1. Ti2InC in P63/mmc, at 5 GPa: PBE+SOC density of states within about 0.2 eV of the Fermi level 0.304 states/eV per atom
2. Cs5Co2O7 in P21: r²SCAN+U density 4.33 g/cm³, energy above competing phases 64 meV/atom
3. Fe₈K₃F₂₄ in Cmmm, No. 65: r²SCAN+U+rVV10 formation energy -2.7 eV/atom
4. hydrocyanic acid in Imm2, No. 44: r²SCAN+D3 calculated band gap 6.8 eV
5. GaSiO₆P in P1, No. 1: r²SCAN static dielectric constant 5
6. MoYCaO₄ in P4₁22, No. 91: r²SCAN+U net magnetic moment 0.0 μB/atom
7. indium(III) phosphide, +1.5% biaxial strain in the (001) plane: GFN1-xTB (tight binding) volume 27 Å³/atom; vs measured: unstrained InP (F-43m): volume = 25.41 Å³/atom (diffraction)
8. Ca3Cu4 in R-3m: r²SCAN density 3.79 g/cm³, energy above competing phases 20 meV/atom, cohesive energy 3.21 eV/atom, states at Fermi level 0.45 per eV per atom
9. Al₃Ni₂Th in P6/mmm, No. 191: r²SCAN net magnetic moment 0.0 μB/atom
10. CuCo₂Nb in P4/mmm, No. 123: MACE-MPA-0 (machine-learned potential) bulk modulus 223 GPa
11. K2TaNbO6 in P4mm, +2% biaxial strain in the (001) plane, other dimensions held: r²SCAN (remark: doubtful) hole mass (harmonic mean over directions) 1.496 m_e
12. Sc₅Lu₆TlO₁₈ in Pm, No. 6: HSE formation energy -3.4 eV/atom
13. K2Ti2O5 in C2/m: HSE calculated band gap 5.2 eV
14. β-brass (ZnCu), +1% biaxial strain in the (111) plane: MACE-MPA-0 (machine-learned potential) lowest optical phonon at the zone centre (negative if imaginary) 176.0 cm⁻¹
15. HfTiH3 in Pma2: r²SCAN density 8.23 g/cm³, energy above competing phases 10 meV/atom, cohesive energy 4.11 eV/atom, states at Fermi level 0.19 per eV per atom
16. Ni3PtGa4 in R3: r²SCAN density 10.38 g/cm³, energy above competing phases 7 meV/atom, cohesive energy 4.34 eV/atom, states at Fermi level 0.29 per eV per atom
17. SnZr₇ in P6̄m2, No. 187: a learned potential, quasi-harmonic to first order, on a structure that the potential relaxed and DFT didn't thermal expansion along c at 300 K by a learned potential 8.0 10⁻⁶/K
18. TlI in Cmcm: GGA-PBEsol lowest optical phonon at the zone centre (negative if imaginary) 22.59 cm⁻¹
19. WZrC₂ in P6̄m2, No. 187: GGA-PBEsol elastic Debye temperature 559.6 K
20. CsBiF6 in R-3, gap: G0W0: the Bethe-Salpeter equation (on r²SCAN's bands, from G0W0's gap) calculated photon energy of the first bright exciton (counted from G0W0's gap) 5.02 eV
21. zinc thioaluminate in R3̄m, No. 166: r²SCAN volume 21 Å³/atom; vs measured: ZnAl2S4 (Fd-3m): volume = 17.88 Å³/atom (diffraction)
22. H₂N–Si–NH–Si(O)(O)–CH₃ surface dimer under +2% strain: GGA-PBE strain and crowding energy 0.56 eV per dimer, ionisation energy 3.71 eV
23. C₈N₄S₈ in P1̄, No. 2: r²SCAN+D4 density 1.69 g/cm³, energy above competing phases 466 meV/atom
24. Pb2SnS2Se in P-3m1: GGA-PBEsol (remark: without LO-TO splitting) highest zone-center phonon frequency 223 cm-1